Computed values

compound & symmetry & system & method & remark & result & experiment \\
\hline
W$_{2}$CoNi & Pmmm, No. 47 & - & r2SCAN & - & density of states N(E) averaged over approximately E$_{F}$ ± 0.2 eV 0.634 states/eV per atom; Fermi-surface average of v$_{F}$ 3.998 10⁵ m/s; Drude ħω_p (rms average over x, y and z) 5.537 eV; directionally averaged resistivity–mean free path product 9.475 10⁻¹⁶ Ω m² & - \\
Nb$_{2}$TiC$_{3}$ & P$\bar{3}$m1, No. 164 & - & PBE & - & density of states N(E) averaged over approximately E$_{F}$ ± 0.2 eV 0.342 states/eV per atom & - \\
BaSn2P2 & I4/mmm & - & PW91 & - & density of states N(E) averaged over approximately E$_{F}$ ± 0.2 eV 0.455 states/eV per atom & - \\
platinum (Pt) & - & - & r2SCAN & - & density of states N(E) averaged over approximately E$_{F}$ ± 0.2 eV 1.737 states/eV per atom; Fermi-surface average of v$_{F}$ 4.391 10⁵ m/s; Drude ħω_p (rms average over x, y and z) 8.870 eV; directionally averaged resistivity–mean free path product 3.584 10⁻¹⁶ Ω m² & plasma energy = 5.15 eV (Drude fit by eye to infrared optical constants) \\
CaPd$_{2}$Si$_{2}$ & I4/mmm, No. 139 & - & PBE & - & density of states N(E) averaged over approximately E$_{F}$ ± 0.2 eV 0.529 states/eV per atom & - \\
rhombohedral Bi & R-3m & - & PBEsol & - & density of states N(E) averaged over approximately E$_{F}$ ± 0.2 eV 0.107 states/eV per atom & - \\
LaAg & Pm-3m & - & PBEsol & - & density of states N(E) averaged over approximately E$_{F}$ ± 0.2 eV 1.061 states/eV per atom; Fermi-surface average of v$_{F}$ 4.704 10⁵ m/s; G$_{VRH}$ 14.07 GPa; VRH Young's modulus 39.07 GPa; c$_{11}$ 66.81 GPa; c$_{12}$ 54.25 GPa & C11 = 60.3 GPa (270 K, elastic constant measurement), C12 = 43.2 GPa (270 K, elastic constant measurement) \\
HfTaC$_{2}$ & P4/nmm, No. 129 & in the HfZrC$_{2}$ lattice & PBEsol & doubtful & density of states N(E) averaged over approximately E$_{F}$ ± 0.2 eV 0.292 states/eV per atom & - \\
D022 titanium trialuminide & I4/mmm, No. 139 & - & PBEsol & - & density of states N(E) averaged over approximately E$_{F}$ ± 0.2 eV 0.437 states/eV per atom; Fermi-surface average of v$_{F}$ 4.590 10⁵ m/s; G$_{VRH}$ 92.14 GPa; VRH Young's modulus 216.7 GPa; c$_{11}$ 201.6 GPa; c$_{12}$ 89.09 GPa & shear modulus = 93 GPa (tI8, polycrystal, average of single-crystal constants), Young's modulus = 215 GPa, C11 = 217.7 GPa (tetragonal, single crystal), C12 = 57.7 GPa (tetragonal, single crystal) \\
PdAgSn$_{2}$ & P$\bar{3}$m1, No. 164 & - & optB86b-vdW & - & density of states N(E) averaged over approximately E$_{F}$ ± 0.2 eV 0.365 states/eV per atom; Fermi-surface average of v$_{F}$ 9.748 10⁵ m/s & - \\
WGeC$_{2}$ & R3m, No. 160 & in the WSiC$_{2}$ lattice & PBEsol & - & density of states N(E) averaged over approximately E$_{F}$ ± 0.2 eV 0.322 states/eV per atom; Fermi-surface average of v$_{F}$ 4.315 10⁵ m/s; Drude ħω_p (rms average over x, y and z) 4.043 eV; Drude plasma frequency for light polarized in the basal plane 4.316 eV; unscreened plasma frequency along c 3.432 eV; directionally averaged resistivity–mean free path product 14.49 10⁻¹⁶ Ω m² & - \\
body-centered cubic elemental rubidium & - & at 3 GPa & AM05 & - & density of states N(E) averaged over approximately E$_{F}$ ± 0.2 eV 0.912 states/eV per atom; Fermi-surface average of v$_{F}$ 6.119 10⁵ m/s; Drude ħω_p (rms average over x, y and z) 4.135 eV; directionally averaged resistivity–mean free path product 18.30 10⁻¹⁶ Ω m² & Rb (Im-3m) at ambient pressure: plasma energy = 3.65 eV (from optical plasma edge, core polarisation neglected) \\
Li$_{2}$PdIn & F$\bar{4}$3m, No. 216 & - & r2SCAN & - & density of states N(E) averaged over approximately E$_{F}$ ± 0.2 eV 0.354 states/eV per atom; Fermi-surface average of v$_{F}$ 9.307 10⁵ m/s & - \\
HfNbC$_{2}$ & P4/mmm, No. 123 & in the TaNbC$_{2}$ lattice & r2SCAN & - & density of states N(E) averaged over approximately E$_{F}$ ± 0.2 eV 0.269 states/eV per atom; Fermi-surface average of v$_{F}$ 7.758 10⁵ m/s & - \\
PbGe & F$\bar{4}$3m, No. 216 & (110)-oriented surface, film thickness 9.1 Å & AM05 & doubtful & density of states N(E) averaged over approximately E$_{F}$ ± 0.2 eV 0.174 states/eV per atom & - \\
cubic Laves phase lanthanum dialuminide & - & - & PBEsol & - & density of states N(E) averaged over approximately E$_{F}$ ± 0.2 eV 0.630 states/eV per atom; G$_{VRH}$ 47.87 GPa; VRH Young's modulus 117.4 GPa; c$_{11}$ 145.2 GPa; c$_{12}$ 34.47 GPa; c$_{44}$ 43.44 GPa & C11 = 144 GPa \\